Y5Rh2 (C2/c)
functional: DFT-r2SCAN
unscreened plasma frequency: 1.77 eV
RMS Fermi velocity: 1.69 ×10⁵ m/s
ρ_0 × λ: 29.0 ×10⁻¹⁶ Ω m²
lowest Drude plasma frequency: 1.75 eV
Drude plasma energy (maximum over directions): 1.82 eV
figure of merit ρλ along the optimal transport axis: 27.8 ×10⁻¹⁶ Ω m²

MgIn12Sn3 (P4/mmm)
functional: DFT-r2SCAN
unscreened plasma frequency: 7.37 eV
RMS Fermi velocity: 11.2 ×10⁵ m/s
ρ_0 × λ: 10.8 ×10⁻¹⁶ Ω m²
lowest Drude plasma frequency: 6.55 eV
Drude plasma energy (maximum over directions): 7.75 eV
figure of merit ρλ along the optimal transport axis: 9.82 ×10⁻¹⁶ Ω m²

SnSb7 (Pm)
functional: r2SCAN+rVV10
unscreened plasma frequency: 3.89 eV
RMS Fermi velocity: 8.24 ×10⁵ m/s
ρ_0 × λ: 28.3 ×10⁻¹⁶ Ω m²
lowest Drude plasma frequency: 3.15 eV
Drude plasma energy (maximum over directions): 4.41 eV
figure of merit ρλ along the optimal transport axis: 23.3 ×10⁻¹⁶ Ω m²

In2Rh2O7 (Fd-3m)
functional: DFT-r2SCAN
unscreened plasma frequency: 1.41 eV
RMS Fermi velocity: 1.51 ×10⁵ m/s
ρ_0 × λ: 40.8 ×10⁻¹⁶ Ω m²
current spin polarization: -100 %

ScZrNi2Sn2 (R3m)
functional: DFT-r2SCAN
unscreened plasma frequency: 2.61 eV
RMS Fermi velocity: 2.97 ×10⁵ m/s
ρ_0 × λ: 23.0 ×10⁻¹⁶ Ω m²
lowest Drude plasma frequency: 2.23 eV
Drude plasma energy (maximum over directions): 2.78 eV
figure of merit ρλ along the optimal transport axis: 19.9 ×10⁻¹⁶ Ω m²

NbVSi4 (P2)
functional: DFT-r2SCAN
unscreened plasma frequency: 2.85 eV
RMS Fermi velocity: 3.14 ×10⁵ m/s
ρ_0 × λ: 21.9 ×10⁻¹⁶ Ω m²
lowest Drude plasma frequency: 2.42 eV
Drude plasma energy (maximum over directions): 3.48 eV
figure of merit ρλ along the optimal transport axis: 20.5 ×10⁻¹⁶ Ω m²

Ca2AuSn3 (Fmmm)
functional: DFT-r2SCAN
unscreened plasma frequency: 2.46 eV
RMS Fermi velocity: 4.51 ×10⁵ m/s
ρ_0 × λ: 39.0 ×10⁻¹⁶ Ω m²
lowest Drude plasma frequency: 1.85 eV
Drude plasma energy (maximum over directions): 2.79 eV
figure of merit ρλ along the optimal transport axis: 30.8 ×10⁻¹⁶ Ω m²

Mo3Cr (Fm-3m)
functional: DFT-r2SCAN
unscreened plasma frequency: 5.43 eV
RMS Fermi velocity: 5.87 ×10⁵ m/s
ρ_0 × λ: 10.4 ×10⁻¹⁶ Ω m²
current spin polarization: -13 %

Y5CuTe4 (I4/m)
functional: r2SCAN+rVV10
unscreened plasma frequency: 1.77 eV
RMS Fermi velocity: 3.24 ×10⁵ m/s
ρ_0 × λ: 53.4 ×10⁻¹⁶ Ω m²
lowest Drude plasma frequency: 1.56 eV
Drude plasma energy (maximum over directions): 1.87 eV
figure of merit ρλ along the optimal transport axis: 50.5 ×10⁻¹⁶ Ω m²

hexagonal close-packed elemental lead
functional: DFT-r2SCAN
unscreened plasma frequency: 8.93 eV
RMS Fermi velocity: 13.5 ×10⁵ m/s
ρ_0 × λ: 8.70 ×10⁻¹⁶ Ω m²
lowest Drude plasma frequency: 8.57 eV
Drude plasma energy (maximum over directions): 9.60 eV
figure of merit ρλ along the optimal transport axis: 7.94 ×10⁻¹⁶ Ω m²
experiment: Pb (Fm-3m): plasma energy = 7.36 eV (Drude fit by eye to infrared optical constants)

Sc2RuAuC (P4/mmm)
functional: DFT-r2SCAN
unscreened plasma frequency: 4.04 eV
RMS Fermi velocity: 4.18 ×10⁵ m/s
ρ_0 × λ: 14.0 ×10⁻¹⁶ Ω m²
lowest Drude plasma frequency: 3.58 eV
Drude plasma energy (maximum over directions): 4.84 eV
figure of merit ρλ along the optimal transport axis: 9.91 ×10⁻¹⁶ Ω m²

ZrNb3In2C2 (P3m1)
functional: DFT-r2SCAN
unscreened plasma frequency: 3.21 eV
RMS Fermi velocity: 4.40 ×10⁵ m/s
ρ_0 × λ: 22.2 ×10⁻¹⁶ Ω m²
lowest Drude plasma frequency: 2.42 eV
Drude plasma energy (maximum over directions): 3.55 eV
figure of merit ρλ along the optimal transport axis: 18.5 ×10⁻¹⁶ Ω m²

TaPd9Sb2 (P4/mmm)
functional: DFT-r2SCAN
unscreened plasma frequency: 3.19 eV
RMS Fermi velocity: 2.96 ×10⁵ m/s
ρ_0 × λ: 16.0 ×10⁻¹⁶ Ω m²
lowest Drude plasma frequency: 2.46 eV
Drude plasma energy (maximum over directions): 3.50 eV
figure of merit ρλ along the optimal transport axis: 13.5 ×10⁻¹⁶ Ω m²

YCuGa6 (P4/mmm)
functional: DFT-r2SCAN
unscreened plasma frequency: 4.59 eV
RMS Fermi velocity: 8.88 ×10⁵ m/s
ρ_0 × λ: 22.2 ×10⁻¹⁶ Ω m²
lowest Drude plasma frequency: 3.44 eV
Drude plasma energy (maximum over directions): 5.07 eV
figure of merit ρλ along the optimal transport axis: 18.7 ×10⁻¹⁶ Ω m²

ScAg2In (P6_3/mmc)
functional: DFT-r2SCAN
unscreened plasma frequency: 4.08 eV
RMS Fermi velocity: 4.51 ×10⁵ m/s
ρ_0 × λ: 14.9 ×10⁻¹⁶ Ω m²
lowest Drude plasma frequency: 3.39 eV
Drude plasma energy (maximum over directions): 4.38 eV
figure of merit ρλ along the optimal transport axis: 13.6 ×10⁻¹⁶ Ω m²

CaPd2B (P6_222)
functional: DFT-r2SCAN
unscreened plasma frequency: 3.39 eV
RMS Fermi velocity: 3.80 ×10⁵ m/s
ρ_0 × λ: 17.3 ×10⁻¹⁶ Ω m²
lowest Drude plasma frequency: 2.99 eV
Drude plasma energy (maximum over directions): 4.08 eV
figure of merit ρλ along the optimal transport axis: 13.0 ×10⁻¹⁶ Ω m²

ZrTiIr2 (P4/mmm)
functional: DFT-r2SCAN
unscreened plasma frequency: 4.93 eV
RMS Fermi velocity: 4.83 ×10⁵ m/s
ρ_0 × λ: 10.9 ×10⁻¹⁶ Ω m²
lowest Drude plasma frequency: 4.88 eV
Drude plasma energy (maximum over directions): 5.01 eV
figure of merit ρλ along the optimal transport axis: 9.59 ×10⁻¹⁶ Ω m²

MgNiZn2 (I4/mmm)
functional: DFT-r2SCAN
unscreened plasma frequency: 6.13 eV
RMS Fermi velocity: 8.89 ×10⁵ m/s
ρ_0 × λ: 12.0 ×10⁻¹⁶ Ω m²
lowest Drude plasma frequency: 4.54 eV
Drude plasma energy (maximum over directions): 6.79 eV
figure of merit ρλ along the optimal transport axis: 10.4 ×10⁻¹⁶ Ω m²

Ca5PdAu2 (Pbam)
functional: DFT-r2SCAN
unscreened plasma frequency: 3.03 eV
RMS Fermi velocity: 4.35 ×10⁵ m/s
ρ_0 × λ: 24.5 ×10⁻¹⁶ Ω m²
lowest Drude plasma frequency: 2.36 eV
Drude plasma energy (maximum over directions): 3.33 eV
figure of merit ρλ along the optimal transport axis: 20.7 ×10⁻¹⁶ Ω m²

SrAu9Zn3 (C2/m)
functional: DFT-r2SCAN
unscreened plasma frequency: 5.54 eV
RMS Fermi velocity: 8.70 ×10⁵ m/s
ρ_0 × λ: 14.7 ×10⁻¹⁶ Ω m²
lowest Drude plasma frequency: 5.22 eV
Drude plasma energy (maximum over directions): 5.71 eV
figure of merit ρλ along the optimal transport axis: 13.5 ×10⁻¹⁶ Ω m²

ScZr2Ti (Pmmn)
functional: DFT-r2SCAN
unscreened plasma frequency: 2.07 eV
RMS Fermi velocity: 1.81 ×10⁵ m/s
ρ_0 × λ: 22.8 ×10⁻¹⁶ Ω m²
lowest Drude plasma frequency: 1.60 eV
Drude plasma energy (maximum over directions): 2.36 eV
figure of merit ρλ along the optimal transport axis: 18.5 ×10⁻¹⁶ Ω m²

BaNdCo2O5 (P4/mmm)
functional: r2SCAN+U
unscreened plasma frequency: 2.51 eV
RMS Fermi velocity: 5.56 ×10⁵ m/s
ρ_0 × λ: 44.6 ×10⁻¹⁶ Ω m²
lowest Drude plasma frequency: 0.14 eV
Drude plasma energy (maximum over directions): 3.07 eV
figure of merit ρλ along the optimal transport axis: 29.8 ×10⁻¹⁶ Ω m²

La8AuAl2 (C2/m)
functional: DFT-r2SCAN
unscreened plasma frequency: 2.15 eV
RMS Fermi velocity: 2.58 ×10⁵ m/s
ρ_0 × λ: 29.1 ×10⁻¹⁶ Ω m²
lowest Drude plasma frequency: 1.89 eV
Drude plasma energy (maximum over directions): 2.35 eV
figure of merit ρλ along the optimal transport axis: 25.3 ×10⁻¹⁶ Ω m²

Pt6CdSn (P4/mmm)
functional: DFT-r2SCAN
unscreened plasma frequency: 4.41 eV
RMS Fermi velocity: 3.96 ×10⁵ m/s
ρ_0 × λ: 11.1 ×10⁻¹⁶ Ω m²
lowest Drude plasma frequency: 4.21 eV
Drude plasma energy (maximum over directions): 4.50 eV
figure of merit ρλ along the optimal transport axis: 10.8 ×10⁻¹⁶ Ω m²

Mg4Co7As6 (Im-3m)
functional: DFT-r2SCAN
unscreened plasma frequency: 1.96 eV
RMS Fermi velocity: 2.80 ×10⁵ m/s
ρ_0 × λ: 37.9 ×10⁻¹⁶ Ω m²
current spin polarization: -4 %

Mo12Ga2AlSi (Pmmm)
functional: DFT-r2SCAN
unscreened plasma frequency: 4.40 eV
RMS Fermi velocity: 4.83 ×10⁵ m/s
ρ_0 × λ: 12.8 ×10⁻¹⁶ Ω m²
lowest Drude plasma frequency: 4.00 eV
Drude plasma energy (maximum over directions): 4.60 eV
figure of merit ρλ along the optimal transport axis: 11.7 ×10⁻¹⁶ Ω m²

Chevrel-phase TlMo6Se8
functional: DFT-r2SCAN
unscreened plasma frequency: 1.28 eV
RMS Fermi velocity: 1.41 ×10⁵ m/s
ρ_0 × λ: 49.5 ×10⁻¹⁶ Ω m²
lowest Drude plasma frequency: 1.23 eV
Drude plasma energy (maximum over directions): 1.38 eV
figure of merit ρλ along the optimal transport axis: 45.9 ×10⁻¹⁶ Ω m²

MnRh2Zn6 (C2/m)
functional: DFT-r2SCAN
unscreened plasma frequency: 3.83 eV
RMS Fermi velocity: 5.21 ×10⁵ m/s
ρ_0 × λ: 18.5 ×10⁻¹⁶ Ω m²
lowest Drude plasma frequency: 3.22 eV
Drude plasma energy (maximum over directions): 4.70 eV
figure of merit ρλ along the optimal transport axis: 12.7 ×10⁻¹⁶ Ω m²

Ni7Pt5 (C2/m)
functional: DFT-r2SCAN
unscreened plasma frequency: 4.83 eV
RMS Fermi velocity: 3.78 ×10⁵ m/s
ρ_0 × λ: 9.59 ×10⁻¹⁶ Ω m²
lowest Drude plasma frequency: 4.31 eV
Drude plasma energy (maximum over directions): 5.49 eV
figure of merit ρλ along the optimal transport axis: 7.84 ×10⁻¹⁶ Ω m²

Nb12PtSn3 (Pmmm)
functional: DFT-r2SCAN
unscreened plasma frequency: 2.19 eV
RMS Fermi velocity: 1.81 ×10⁵ m/s
ρ_0 × λ: 20.8 ×10⁻¹⁶ Ω m²
lowest Drude plasma frequency: 1.77 eV
Drude plasma energy (maximum over directions): 2.39 eV
figure of merit ρλ along the optimal transport axis: 18.1 ×10⁻¹⁶ Ω m²

Ba2DyCu4O8 (Cmmm)
functional: DFT-r2SCAN
unscreened plasma frequency: 2.38 eV
RMS Fermi velocity: 4.45 ×10⁵ m/s
ρ_0 × λ: 40.0 ×10⁻¹⁶ Ω m²
lowest Drude plasma frequency: 0.53 eV
Drude plasma energy (maximum over directions): 3.95 eV
figure of merit ρλ along the optimal transport axis: 15.1 ×10⁻¹⁶ Ω m²

MgFe2Al9 (P6/mmm)
functional: DFT-r2SCAN
unscreened plasma frequency: 2.99 eV
RMS Fermi velocity: 4.24 ×10⁵ m/s
ρ_0 × λ: 26.1 ×10⁻¹⁶ Ω m²
lowest Drude plasma frequency: 2.35 eV
Drude plasma energy (maximum over directions): 3.97 eV
figure of merit ρλ along the optimal transport axis: 15.7 ×10⁻¹⁶ Ω m²